PBEsol, harmonic predicts that Li2CuSb in F-43m (element: Sb) has a PBEsol frequency of the lowest zone-center optical mode (imaginary given as negative) of 132 cm⁻¹, a highest Γ-point phonon frequency without LO-TO splitting (PBEsol) of 366 cm⁻¹, a PBEsol frequency of the softest cell-doubling mode (negative values denote imaginary modes) of 50 cm⁻¹, a PBEsol minimum phonon frequency ω_min (negative if imaginary, otherwise set to 0) of 0 cm⁻¹, a PBEsol highest phonon frequency ω_max of 414 cm⁻¹ and a mean vibrational frequency calculated with the PBEsol functional of 211 cm⁻¹.
PBEsol, harmonic gives MgAgAs-type HfNiSn (element: Sn) a PBEsol frequency of the lowest zone-center optical mode (imaginary given as negative) of 173 cm⁻¹, a highest Γ-point phonon frequency without LO-TO splitting (PBEsol) of 231 cm⁻¹, a PBEsol frequency of the softest cell-doubling mode (negative values denote imaginary modes) of 87 cm⁻¹, a PBEsol minimum phonon frequency ω_min (negative if imaginary, otherwise set to 0) of 0 cm⁻¹, a PBEsol highest phonon frequency ω_max of 255 cm⁻¹ and a mean vibrational frequency calculated with the PBEsol functional of 165 cm⁻¹.
PBEsol, harmonic gives Ta6BeSn2 in P-62m (element: Sn) a PBEsol frequency of the lowest zone-center optical mode (imaginary given as negative) of 87 cm⁻¹, a highest Γ-point phonon frequency without LO-TO splitting (PBEsol) of 644 cm⁻¹, a PBEsol frequency of the softest cell-doubling mode (negative values denote imaginary modes) of 47 cm⁻¹, a PBEsol minimum phonon frequency ω_min (negative if imaginary, otherwise set to 0) of 0 cm⁻¹, a PBEsol highest phonon frequency ω_max of 664 cm⁻¹ and a mean vibrational frequency calculated with the PBEsol functional of 187 cm⁻¹.
PBEsol, harmonic gives Rh2BeH2 in I4/mmm (element: H) a PBEsol frequency of the lowest zone-center optical mode (imaginary given as negative) of 96 cm⁻¹, a highest Γ-point phonon frequency without LO-TO splitting (PBEsol) of 899 cm⁻¹, a PBEsol frequency of the softest cell-doubling mode (negative values denote imaginary modes) of 65 cm⁻¹, a PBEsol minimum phonon frequency ω_min (negative if imaginary, otherwise set to 0) of 0 cm⁻¹, a PBEsol highest phonon frequency ω_max of 913 cm⁻¹ and a mean vibrational frequency calculated with the PBEsol functional of 393 cm⁻¹.
PBEsol, harmonic predicts that Li4CaEuPb2 in P4/mmm has a PBEsol frequency of the lowest zone-center optical mode (imaginary given as negative) of 57 cm⁻¹, a highest Γ-point phonon frequency without LO-TO splitting (PBEsol) of 321 cm⁻¹, a PBEsol frequency of the softest cell-doubling mode (negative values denote imaginary modes) of 41 cm⁻¹, a PBEsol minimum phonon frequency ω_min (negative if imaginary, otherwise set to 0) of 0 cm⁻¹, a PBEsol highest phonon frequency ω_max of 336 cm⁻¹ and a mean vibrational frequency calculated with the PBEsol functional of 191 cm⁻¹.
PBEsol, harmonic predicts that YAgSe2 in P-3m1 (element: Ag) has a PBEsol frequency of the lowest zone-center optical mode (imaginary given as negative) of 52 cm⁻¹, a highest Γ-point phonon frequency without LO-TO splitting (PBEsol) of 203 cm⁻¹, a PBEsol frequency of the softest cell-doubling mode (negative values denote imaginary modes) of 31 cm⁻¹, a PBEsol minimum phonon frequency ω_min (negative if imaginary, otherwise set to 0) of 0 cm⁻¹, a PBEsol highest phonon frequency ω_max of 234 cm⁻¹ and a mean vibrational frequency calculated with the PBEsol functional of 118 cm⁻¹.
PBEsol, harmonic gives Tl2CdF4 in I4/mmm a PBEsol frequency of the lowest zone-center optical mode (imaginary given as negative) of 36 cm⁻¹, a highest Γ-point phonon frequency without LO-TO splitting (PBEsol) of 367 cm⁻¹, a PBEsol frequency of the softest cell-doubling mode (negative values denote imaginary modes) of 23 cm⁻¹, a PBEsol minimum phonon frequency ω_min (negative if imaginary, otherwise set to 0) of 0 cm⁻¹, a PBEsol highest phonon frequency ω_max of 367 cm⁻¹ and a mean vibrational frequency calculated with the PBEsol functional of 165 cm⁻¹.
PBEsol, harmonic predicts that SmSbTe in I4/mmm has a PBEsol frequency of the lowest zone-center optical mode (imaginary given as negative) of 43 cm⁻¹, a highest Γ-point phonon frequency without LO-TO splitting (PBEsol) of 139 cm⁻¹, a PBEsol frequency of the softest cell-doubling mode (negative values denote imaginary modes) of 30 cm⁻¹, a PBEsol minimum phonon frequency ω_min (negative if imaginary, otherwise set to 0) of 0 cm⁻¹, a PBEsol highest phonon frequency ω_max of 149 cm⁻¹ and a mean vibrational frequency calculated with the PBEsol functional of 104 cm⁻¹.
PBEsol, harmonic gives MgV2O6 in I4/mmm a PBEsol frequency of the lowest zone-center optical mode (imaginary given as negative) of 2 cm⁻¹, a highest Γ-point phonon frequency without LO-TO splitting (PBEsol) of 1025 cm⁻¹, a PBEsol frequency of the softest cell-doubling mode (negative values denote imaginary modes) of -6 cm⁻¹ and a PBEsol highest phonon frequency ω_max of 1036 cm⁻¹. When MgV2O6 (monoclinic brannerite-type, C2/m) is measured, the highest zone-centre phonon is 922 cm⁻¹ (powder, 300 K, Raman).
PBEsol, harmonic predicts that CaIn2Bi2 in P6_3/mmc has a PBEsol frequency of the lowest zone-center optical mode (imaginary given as negative) of 21 cm⁻¹, a highest Γ-point phonon frequency without LO-TO splitting (PBEsol) of 177 cm⁻¹, a PBEsol frequency of the softest cell-doubling mode (negative values denote imaginary modes) of -10 cm⁻¹, a PBEsol minimum phonon frequency ω_min (negative if imaginary, otherwise set to 0) of -10 cm⁻¹ and a PBEsol highest phonon frequency ω_max of 177 cm⁻¹.
PBEsol, harmonic predicts that BeS in P6_3mc has a PBEsol frequency of the lowest zone-center optical mode (imaginary given as negative) of 119 cm⁻¹, a highest Γ-point phonon frequency without LO-TO splitting (PBEsol) of 648 cm⁻¹, a PBEsol frequency of the softest cell-doubling mode (negative values denote imaginary modes) of 69 cm⁻¹, a PBEsol minimum phonon frequency ω_min (negative if imaginary, otherwise set to 0) of 0 cm⁻¹, a PBEsol highest phonon frequency ω_max of 667 cm⁻¹ and a mean vibrational frequency calculated with the PBEsol functional of 406 cm⁻¹.